Simulation summary

Pd2Si (dipalladium silicide) (space group I4/mmm, tetragonal) by r2SCAN => Drude plasma frequency 7.1 eV, rms Fermi velocity √⟨v_F²⟩ 0.96 ×10⁶ m/s, total DOS at the Fermi level (both spins) 0.32 per eV per atom, dimensionless electron–phonon coupling (EPC) strength λ 0.27, transport electron-phonon coupling constant 0.30, phonon energy at which the cumulative transport electron-phonon coupling reaches half its total 13 meV; vs lab value: Pd2Si (P-62m): plasma energy = 2.8 eV (Drude fit to optical constants)